γ-InSe (R3m): calculated and measured properties

Heat capacity at 300 K
- calculated, r2SCAN+rVV10: 48.2 J/(K mol InSe)
- experiment: 49.42 J/(mol K) (heat capacity, 298.15 K, adiabatic calorimetry)

Density
- calculated, HSE06+D3: 5.344 g/cm³
- calculated, r2SCAN+D3(BJ): 5.442 g/cm³
- calculated, PBE+D3(BJ): 5.488 g/cm³
- calculated, r2SCAN: 5.23 g/cm³
- calculated, optB86b-vdW: 5.42 g/cm³
- calculated, r2SCAN+rVV10: 5.47 g/cm³
- calculated, vdW-DF3-opt2: 5.45 g/cm³
- calculated, rev-vdW-DF2: 5.39 g/cm³
- experiment: 5.59 g/cm³ (rhombohedral)

Electronic dielectric constant
- calculated, r2SCAN+rVV10 with independent particles and HSE06's gap: 7.59
- calculated, r2SCAN with independent particles and rev-vdW-DF2's gap: 9.8
- calculated, r2SCAN+rVV10 and r2SCAN: 7.23
- calculated, r2SCAN: 7.22
- calculated, r2SCAN+rVV10 with independent particles and r2SCAN+rVV10's gap: 8.13
- calculated, r2SCAN+rVV10 shifted to the HSE06 gap: 7.58
- calculated, r2SCAN and r2SCAN+rVV10: 7.23
- experiment: 7.4 (in the basal plane)

Electron mobility at 300 K
- calculated, PBEsol on HSE06 bands + SOC: 1034 cm²/(V s)
- experiment: 1390 cm²/(V s) (3.2e+14 carriers per cm³, in the basal plane, 295 K, Hall mobility, Hall effect)

Formation energy
- calculated, r2SCAN+rVV10: -0.654 eV/atom
- calculated, PBEsol: -0.483 eV/atom
- calculated, HSE06: -0.647 eV/atom
- calculated, optB88-vdW: -0.508 eV/atom
- calculated, PBE0: -0.659 eV/atom
- calculated, RPBE+D3: -0.566 eV/atom
- calculated, PBE+D3: -0.554 eV/atom
- calculated, HSE06+D3: -0.596 eV/atom
- calculated, PET-OMat (a learned potential that was trained on PBE), at its own relaxed structure and not DFT's: -0.53 eV/atom
- calculated, SCAN: -0.631 eV/atom
- calculated, vdW-DF2: -0.522 eV/atom
- calculated, r2SCAN: -0.681 eV/atom
- calculated, PBE: -0.525 eV/atom
- calculated, LDA: -0.484 eV/atom
- experiment: -118 kJ/mol, or -0.6115 eV/atom (formation enthalpy, rhombohedral, 298 K)
- experiment: -118 kJ/mol, or -0.611 eV per atom (formation enthalpy, at 298 K)

Lattice constant c
- calculated, LDA: 24.39 Å
- calculated, HSE06: 27.36 Å
- calculated, PBE0: 27.46 Å
- calculated, vdW-DF2: 25.89 Å
- calculated, optB88-vdW: 25.22 Å
- calculated, PBEsol: 25.29 Å
- calculated, vdW-DF-cx: 25 Å
- calculated, HSE06+D3: 25.7 Å
- calculated, r2SCAN: 26.1 Å
- calculated, revPBE+D3: 24.57 Å
- calculated, LAK: 25.89 Å
- calculated, PBE: 27.87 Å
- calculated, r2SCAN+D3: 25.31 Å
- calculated, SCAN: 25.75 Å
- experiment: 24.946 Å (γ-3R, single crystal)
- experiment: 25.05 Å (rhombohedral)
- experiment: 24.961 Å (gamma polytype, rhombohedral, X-ray diffraction)

Lattice thermal conductivity at 300 K
- calculated, Boltzmann equation in r2SCAN+rVV10: 8.17 W/(m K)
- calculated, PET-OMat-S+D3(BJ) (machine-learned potential): 6.681 W/(m K)
- calculated, PET-MAD-S 1.6+D3(BJ) (machine-learned potential): 8.894 W/(m K)
- calculated, r2SCAN+rVV10: 8.2 W/(m K)
- calculated, r2SCAN+D3(BJ): 8.724 W/(m K)
- calculated, PET-OMAD-S+D3(BJ) (machine-learned potential): 5.581 W/(m K)
- calculated, rev-vdW-DF2: 6.685 W/(m K)
- experiment: 8.5 W/(m K) (thermal conductivity, γ, in the basal plane)
- experiment: 10.42 W/(m K) (thermal conductivity, γ, in the basal plane)

Highest zone-center phonon (calculated without LO-TO splitting)
- calculated, r2SCAN+D3(BJ): 228.4 cm⁻¹
- calculated, HSE06+D3: 230 cm⁻¹
- calculated, vdW-DF2: 194.9 cm⁻¹
- calculated, LDA: 229.8 cm⁻¹
- calculated, PBEsol+D3(BJ): 236.5 cm⁻¹
- calculated, rev-vdW-DF2: 217.3 cm⁻¹
- calculated, PBE+D4: 224.3 cm⁻¹
- calculated, PBE+D3(BJ): 222.5 cm⁻¹
- calculated, PET-OMAD-S+D3(BJ) (machine-learned potential): 227.3 cm⁻¹
- calculated, PBEsol+D3: 234.3 cm⁻¹
- calculated, PET-OMat-S+D3(BJ) (machine-learned potential): 221.2 cm⁻¹
- calculated, optB88-vdW: 215.2 cm⁻¹
- calculated, MACE-MPA-0+D3(BJ) (machine-learned potential): 221.7 cm⁻¹
- calculated, PET-MAD-S 1.6+D3(BJ) (machine-learned potential): 233.4 cm⁻¹
- experiment: 227 cm⁻¹ (gamma (layered), Raman)
- experiment: 225 cm⁻¹ (γ (3R), single crystal, A1 nonpolar mode, Raman scattering)

Static dielectric constant
- calculated, r2SCAN and r2SCAN+rVV10: 9.68
- experiment: 10.3 (layered, in the basal plane, reflectivity)

C33
- calculated, r2SCAN+rVV10 and r2SCAN: 32.4 GPa
- calculated, rev-vdW-DF2: 33.24 GPa
- calculated, r2SCAN+rVV10: 32.7 GPa
- calculated, PBE+D3(BJ): 34.17 GPa
- calculated, SevenNet-0+D3(BJ) (machine-learned potential): 21.95 GPa
- calculated, PBEsol+D3(BJ): 50.15 GPa
- calculated, vdW-DF-cx: 35.01 GPa
- calculated, LDA: 33.89 GPa
- calculated, r2SCAN+D3(BJ)-ATM: 28.36 GPa
- calculated, optB88-vdW: 33.12 GPa
- calculated, PET-OMat-S+D3(BJ) (machine-learned potential): 37.18 GPa
- experiment: 36 GPa